Compound  Symmetry  Case  Method  Remark  Result  measured
HfMo2  P63/mmc  -  r²SCAN+DMFT at 600 K with a fixed double counting, paramagnetic  -  energy gap from paramagnetic DMFT 0.0 eV; DMFT quasiparticle mass enhancement m*/mb 1.06; DMFT Sommerfeld coefficient per mole of formula units 4.0 mJ/(mol K²); instantaneous on-site magnetic moment m_inst (DMFT) 1.749 μ_B; DMFT local moment m_loc on long timescales 0.08 μ_B  band gap 0 eV (hP24 (Ni2Mn type), a metal, no gap)
ordered Ba₀.₄Ca₀.₆  Cmce  -  r²SCAN  -  ρλ along the worst axis 108 ×10⁻¹⁶ Ω m²  -
AlB2-type ZrB₂  P6/mmm  -  r²SCAN  metallic, and in good metals electrons carry most of the heat  electronic part of the thermal conductivity at 300 K derived from the electrical resistivity via the W–F law 140 W/mK; K/μ 1.02; vl 9.60 km s⁻¹; transverse wave speed cT 6.25 km s⁻¹; mean sound velocity vm 6.86 km s⁻¹; characteristic Debye temperature Θ 939 K; lower limit of lattice thermal conductivity 2.6 W/mK  Debye temperature 910 K
Al₂Nb₂C₃ (aluminum niobium carbide)  C2/m  -  GGA-PBEsol  -  vt (polycrystal) 3.984 km s⁻¹; elastic Debye temperature θD 586.1 K  -
Ti₂Cu₂Zn intermetallic  I4/mmm  -  r²SCAN  -  interband ε2 at 3 eV 12; interband ε2 at 5 eV 7.3  -
rhombohedral perovskite KNbO₃  -  -2% biaxial strain in the (0001) plane  GGA-PBEsol  -  elastic strain energy 9.778 meV atom⁻¹; mean in-plane stress (negative in compression) -6.289 GPa  -
TaB  Fm-3m  -  GGA-PBEsol  -  bulk elastic modulus 269 GPa  TaB (Cmcm): bulk modulus 302 GPa (compression measurement)
La8GaAl2  C2/m  -  r²SCAN  metallic, and in good metals electrons carry most of the heat  K/μ 2.86; vl 3.07 km s⁻¹; transverse wave speed cT 1.50 km s⁻¹; mean sound velocity vm 1.69 km s⁻¹; characteristic Debye temperature Θ 159 K; lower limit of lattice thermal conductivity 0.34 W/mK  -
LaYPd₂ intermetallic  Amm2  -  r²SCAN  -  Bader partial charge averaged over La sites 1.37 e; Bader partial charge averaged over Y sites 1.64 e; Bader partial charge averaged over Pd sites -1.51 e  -
BiAl(BO₃)₂  R3̄  -  r²SCAN  without LO-TO splitting  highest optical phonon frequency at Γ 1264 1/cm  -
non-crystalline Si-Zr-O-N (cation ratio Si:Zr = 89:11, N/(N+O) = 0.2)  -  -  r²SCAN+rVV10  a learned potential made the glass  harmonic vibrational heat capacity per unit mass at 100 K 0.224 kJ/(kg K); harmonic vibrational heat capacity per unit mass at 150 K 0.362 kJ/(kg K); harmonic vibrational heat capacity per unit mass at 200 K 0.480 kJ/(kg K); harmonic vibrational heat capacity per unit mass at 250 K 0.580 kJ/(kg K); harmonic vibrational heat capacity per unit mass at 300 K 0.664 kJ/(kg K); harmonic vibrational heat capacity per unit mass at 400 K 0.791 kJ/(kg K)  -
LaRhS₃ (lanthanum rhodium sulfide)  Pnma  (100) facet, half a plane of S termination above La, from the bulk band edges  HSE06  -  VBM depth below vacuum 5.72 eV  -
VNiPt  Imm2  -  r²SCAN  -  3d orbital population per V atom (occupied states) 3.9; occupied V 3d band centre relative to EF -2.17 eV; 3d orbital population per Ni atom (occupied states) 8.8; occupied Ni 3d band centre relative to EF -1.86 eV; 5d orbital population per Pt atom (occupied states) 8.9; occupied Pt 5d band centre relative to EF -4.35 eV  -
Ga₃Sn intermetallic  Cmcm  -  r²SCAN  -  D(EF) with spin-orbit interaction 0.42 per eV per atom  -
YCoAs2  P4/nmm  -  r²SCAN  -  net magnetic moment μ 0.00 μB per atom  -
RuBr3  C2/m  -  r²SCAN+rVV10  -  average nearest-neighbor distance at the 6-coordinate Ru site 2.503 Å  -
Y₁₂Pd₆Sn intermetallic  Im3̄  -  r²SCAN  -  shear elastic modulus 24.3 GPa; elastic modulus (E) 64.6 GPa; negative ratio of transverse to axial strain 0.33; mass density 6.10 g/cm³; bulk modulus under hydrostatic loading 63.7 GPa; A^U 0.16  -
amorphous Sc0.6Ti0.4O1.7 on monolayer MoS2  -  -  r²SCAN  a learned potential made the glass; this method failed its lab check  density ρ of the insulating film 3.516 g/cm³; high-frequency dielectric constant of the insulator 4.293  -
La₃Rh₇Cu₂ intermetallic  R3̄m  -  r²SCAN  -  calculated bandgap energy 0.00 eV  -
Y₆As₂Te₃Se  C2/m  -  r²SCAN+rVV10  -  shear elastic modulus 45.5 GPa; elastic modulus (E) 113 GPa; negative ratio of transverse to axial strain 0.25; mass density 5.97 g/cm³; bulk modulus under hydrostatic loading 74.5 GPa; A^U 1.2  -
CsTlAgI3  P21/m  -  r²SCAN+rVV10  -  calculated Eg^dir (with SOC) 2.75 eV  -
BaAgCuF₆ (barium silver copper fluoride)  P312  -  r²SCAN  -  atomic volume 16.6 Å^3/atom  -
C₁₀H₁₆N₂O₇  P1  N vacancy, site 1a at 0.05 0.52 0.8  r²SCAN+rVV10 with HSE06 band edges  -  trap level Et − Ev (1+/0) 0.65 eV; trap depth Ec − Et (1+/0) 3.49 eV; trap level Et − Ev (0/1-) 2.74 eV; trap depth Ec − Et (0/1-) 1.40 eV  -
CuAs₂F₈  C2/m  -  r²SCAN+U+rVV10  -  Vzz at the Cu nucleus 16.4 ×10²¹ V/m²; copper electric field gradient (EFG) asymmetry parameter 0.36; Cu NQCC (absolute value) 87.5 MHz; highest Cu NQR frequency 44.7 MHz; Vzz at the As nucleus -24.4 ×10²¹ V/m²; arsenic electric field gradient (EFG) asymmetry parameter 0.38  -